Laboratory data

Measurements on CsAgCl3 (I4/mmm, Z = 4, diffraction) yield a cell volume V of 564.6 Å³.
By experiment, one obtains for LuSe (Fm-3m, Z = 4, diffraction) a cell volume V of 173.4 Å³.
By experiment, one obtains for Al2O3 (α, R-3c, hexagonal axes, 30 atoms per cell) a cell volume V of 254.7 Å³.
Measurements on TiO2 (anatase, I41/amd, 12 atoms per cell) yield a cell volume V of 135.9 Å³.